Computed values

Formula & Space group & System & Method & Remark & Result & observed \\
\hline
cubic Ca12Ni6In & Im-3 & - & DFT-r2SCAN & - & local magnetic moment on Ni 0.26 μ_B; local magnetic moment on In 0.13 μ_B & - \\
SrHg2F8 & I-4 & temperature: 300 & DFT-r2SCAN & - & 4ph scattering rate Γ_4ph normalised by the total rate for heat-carrying modes at 300 K (BTE with r2SCAN force constants) 16.1 %; thermal-conductivity-weighted median phonon mean free path at 300 K from r2SCAN BTE calculations 3.0 nm & - \\
tetragonal Ni8Ge & I4/mmm & - & DFT-r2SCAN & - & √⟨u²⟩ per Cartesian component for Ni at 0 K 0.039 Å; √⟨u²⟩ per Cartesian component for Ge at 0 K 0.038 Å & - \\
orthorhombic Y2TeS2 & Immm & - & r2SCAN+rVV10 & - & S quadrupolar coupling magnitude 0.421 MHz; highest zero-field quadrupole resonance frequency of the S nuclei 0.221 MHz & - \\
monoclinic RuSbS & P21/c & vacancy on the antimony sublattice (V_Sb), in the growth regime where the defect forms most readily & r2SCAN with HSE06 band edges & - & defect formation energy E^f for a mid-gap Fermi level 2.88 eV & - \\
cubic Zr4PN3 & Pm-3m & - & LAK & - & mean density of states in a window of roughly ±0.4 eV centred on EF 0.364 states/eV per atom & - \\
HfCoBN & P4/nmm & - & DFT-r2SCAN & - & shortest B–N distance 1.52 Å; shortest Co–B distance 2.02 Å; shortest Hf–N distance 2.21 Å & - \\
melt-quenched amorphous Ge–Sb–Te (8.3 at.% Ge, 33.3 at.% Sb and 58.3 at.% Te) & - & - & r2SCAN+rVV10 & a learned potential made the glass; this method failed its lab check; its conductivities tend to be low & Allen–Feldman thermal conductivity κAF at 300 K 0.154 W/m·K; thermal diffusivity α at 300 K 0.133 mm²/s & - \\
NbPt & P2/m & - & SCAN & - & mean density of states in a window of roughly ±0.2 eV centred on EF 0.450 states/eV per atom & - \\
tetragonal Mg5Pt4Ge & P4/mmm & - & DFT-r2SCAN & - & volume per atom 16 Å^3/atom & - \\
tetragonal Cs2HgBr2F2 & I4/mmm & - & DFT-HSE06 & - & calculated smallest direct gap 4.06 eV; calculated Eg (with SOC) 3.33 eV; calculated minimum direct band gap with spin-orbit coupling 3.88 eV & - \\
Cs2PaF7 & C2/c & - & DFT-r2SCAN & - & total (electronic + ionic) dielectric constant 11 & - \\
Ba(110) on B-terminated aluminium diboride-type YB2(0001) & - & - & r2SCAN+rVV10 & - & work of interfacial separation per unit area 2.92 J/m²; work of adhesion (capped at twice the metal surface energy) 0.80 J/m²; equilibrium wetting angle θeq 0 degrees; interface distance d_int 2.23 Å & - \\
hexagonal PtNi3Si2 & P-6m2 & at 4.5 GPa & TM & - & volume per atom 12 Å^3/atom & - \\
cubic Zr3Ni3Sb4 & I-43d & for T = 600 K & DFT-r2SCAN & - & median mean free path of heat carriers 14 nm; median group velocity vg of the heat carriers 2.6 km s⁻¹; median lifetime of the phonons responsible for heat conduction 4.8 ps & - \\
rhombohedral Mg2CdZnO4 & R3m & under uniaxial strain of +2% in the [0001] direction & DFT-PBEsol & - & calculated band gap Eg 1.3 eV & - \\
Cs4As2S5 & Cm & - & r2SCAN+rVV10 & - & volume per atom 37 Å^3/atom & - \\
tetragonal Ca2Pd4AuAs3 & P-4m2 & - & DFT-r2SCAN & - & imaginary part of the interband dielectric function at 3 eV 7.3; imaginary part of the interband dielectric function at 5 eV 5.9 & - \\
orthorhombic GdAlO3(001)/monoclinic Cu2SnS3(010) & - & - & r2SCAN+rVV10 & - & interface separation energy 1.39 J/m²; shortest interatomic distance across the interface 2.06 Å; potential step due to the interface dipole -1.45 eV & - \\
tetragonal Mo2B(101)/pyrochlore La2Zr2O7(110) & - & - & r2SCAN+rVV10 & this method failed a lab check: work of separation & interface separation energy 1.51 J/m² & - \\
(100)-oriented tetragonal Tl2HgSnSe4 surface & I-42m & terminated by 2 Se over Tl2HgSn, from the bulk band edges & r2SCAN+rVV10 & - & surface ionization potential (IP) 5.3 eV & - \\
monoclinic Zr3S3Se2Te & Cm & atomically thin sheet, thickness of 2 layers & rev-vdW-DF2 & - & cleaving energy 0.3 J/m² & - \\
spinel zinc chromite & - & - & DFT-r2SCAN & - & heat of formation -2.3 eV per atom & formation enthalpy = -1539 kJ/mol, or -2.279 eV/atom (third-law analysis of published high-temperature equilibria) \\
tetragonal CuMg30CrO32 & P4/mmm & - & r2SCAN+U & - & VB1–VB2 splitting in the spin channel of the VBM 0.19 eV; energy offset to the valence-band maximum of the other spin channel 0.03 eV & - \\
monoclinic Ta2Cr2C3 & C2/m & - & r2SCAN+DMFT at 600 K with a fixed double counting, paramagnetic & - & paramagnetic DMFT band gap 0.0 eV; m*/m_band (DMFT) 1.27; DMFT-calculated electronic heat capacity coefficient per f.u. 10.2 mJ/(mol K²); largest unscreened (instantaneous) local moment along one axis within DMFT 1.93 μ_B; largest PM-state long-lived site magnetic moment along one axis calculated with DMFT 0.29 μ_B & - \\
rhombohedral Zn2SiGeSe6 & R3 & - & optPBE-vdW & - & lowest optical phonon frequency at Γ (imaginary shown as negative) 59.00 1/cm & - \\
orthorhombic SrAl4S7 & Pmn21 & - & DFT-r2SCAN & - & heat of formation -1.5 eV per atom & - \\
monoclinic Fe3Ga4 & C2/m & - & DFT-r2SCAN & - & lattice vibrational free energy at 50 K 32 meV atom⁻¹; lattice vibrational free energy at 100 K 29 meV atom⁻¹; lattice vibrational free energy at 200 K 12 meV atom⁻¹; lattice vibrational free energy at 298 K -17 meV atom⁻¹; lattice vibrational free energy at 600 K -146 meV atom⁻¹; lattice vibrational free energy at 1000 K -377 meV atom⁻¹ & - \\
trigonal AcPaPt2Ge2 & P-3m1 & - & DFT-r2SCAN & - & heat of formation -1.1 eV per atom & - \\
melt-quenched amorphous Ge0.18As0.3Te0.52 & - & - & r2SCAN+rVV10 & a learned potential made the glass; its conductivities tend to be high & glass-limit thermal conductivity at 300 K from Cahill's formula 0.25 W/m·K; κ_min (Cahill-Pohl, high-T limit) 0.26 W/m·K; speed of sound (longitudinal) 2.25 km s⁻¹; shear wave velocity 1.23 km s⁻¹ & - \\
monolayer SnO on Pt(111) & - & - & r2SCAN+rVV10 with HSE06 band edges & the sheet didn't stay whole; this method failed a lab check: a barrier's change between two contacts, against spectra & n-type barrier height 1.75 eV; p-type barrier height 2.24 eV & - \\
orthorhombic NaCa2ReN4 & Pmn21 & - & DFT-r2SCAN & - & shortest Re–N distance 1.79 Å; shortest Ca–N distance 2.26 Å; shortest Na–N distance 2.30 Å & - \\